tetragonal MgZr2Ru5Si2 [P4/mbm] by r²SCAN → mean atomic volume 15.3 Å3/atom
monoclinic Ni3TeSe [P2_1/m] by r2SCAN+rVV10 → mean atomic volume 15.7 Å3/atom
Nd3Ni13B2 [P6/mmm] by vdW-DF2 → mean atomic volume 14.4 Å3/atom [lab value: volume = 13.14 Å³/atom (diffraction)]
tetragonal NaGdTe4 [P4/nbm] by r2SCAN+rVV10 → mean atomic volume 30.7 Å3/atom
triclinic HgGaBr4 [P-1] by HSE06+D3 → mean atomic volume 33.9 Å3/atom
tetragonal SmMn2Sn2 [I4/mmm] by GGA-PBEsol (remark: not the ground state) → mean atomic volume 21.7 Å3/atom
Ra2CuO2Cl [R-3m] by r2SCAN+rVV10 → mean atomic volume 26.7 Å3/atom
monoclinic Rb3InSi5O12(OH)2 [Cc] by r²SCAN → mean atomic volume 14.3 Å3/atom [lab value: volume = 14.25 Å³/atom (298 K, diffraction)]
VCu2 [Cmcm] by MACE-MPA-0 (machine-learned potential) → mean atomic volume 12.5 Å3/atom
Zr13Hg6N8 [P-3m1] by r²SCAN → mean atomic volume 16.2 Å3/atom
Ba2MnB6O12 [R-3] by r2SCAN+U → mean atomic volume 11.8 Å3/atom [lab value: volume = 11.78 Å³/atom (diffraction)]
rhombohedral Sn11AsS24 [R-3] by r2SCAN+rVV10 → mean atomic volume 22.9 Å3/atom
monoclinic La6PSe5 [C2/m] by r2SCAN+rVV10 → mean atomic volume 28.0 Å3/atom
Ni4Sb3Te2 [R-3m] by r²SCAN → mean atomic volume 20.0 Å3/atom
hexagonal MgCu3 [P6_3/mmc] by r²SCAN → mean atomic volume 13.0 Å3/atom
trigonal Mo3Pt2NiSi3 [P3m1] by BEEF-vdW → mean atomic volume 16.6 Å3/atom
rhombohedral KHF2 (potassium bifluoride) [R-3m] by vdW-DF2 → mean atomic volume 17.5 Å3/atom [lab value: KHF2 (I4/mcm): volume = 13.68 Å³/atom (diffraction)]
orthorhombic Pd5Al6 [Immm] by r²SCAN → mean atomic volume 14.9 Å3/atom
tetragonal Y2Pd [I4/mmm] by r²SCAN → mean atomic volume 25.3 Å3/atom
tetragonal Co4PdAl5 [P4/mmm] by r²SCAN → mean atomic volume 12.0 Å3/atom
monoclinic Li3TlCl6 [C2/m] by r²SCAN → mean atomic volume 21.7 Å3/atom
Fr3CuAg2P2 [C2/m] by PET-MAD-S 1.6 (machine-learned potential) → mean atomic volume 32.4 Å3/atom
orthorhombic PaTcGe [Pnma] by r²SCAN → mean atomic volume 18.8 Å3/atom
triclinic Pb2Mn2CrO9 [P-1] by r2SCAN+U → mean atomic volume 13.1 Å3/atom [lab value: volume = 12.99 Å³/atom (diffraction)]
orthorhombic Ru3Si2B2 [Cmmm] by GGA-PBEsol → mean atomic volume 10.7 Å3/atom
zinc-blende BP [F-43m] by GGA-PBE → mean atomic volume 11.8 Å3/atom [lab value: volume = 11.77 Å³/atom (diffraction)]
LaZn3As3 [P63/mmc] by r²SCAN → mean atomic volume 22.5 Å3/atom [lab value: LaZn3As3 (Pnma): volume = 21.41 Å³/atom (296 K, diffraction)]
spinel CuRh2S4 [Fd-3m] by revTPSS → mean atomic volume 16.8 Å3/atom [lab value: volume = 16.76 Å³/atom (diffraction)]
trigonal GaAl5B2N8 [P3m1] by r²SCAN → mean atomic volume 9.5 Å3/atom
monoclinic TiP3N6 [P2_1] by r2SCAN+rVV10 → mean atomic volume 10.4 Å3/atom
orthorhombic Ru2PtPdNi4 [Pmm2] by PET-OMAD-S (machine-learned potential) → mean atomic volume 12.3 Å3/atom
inverse Heusler Mn2CoSi by r²SCAN → mean atomic volume 11.2 Å3/atom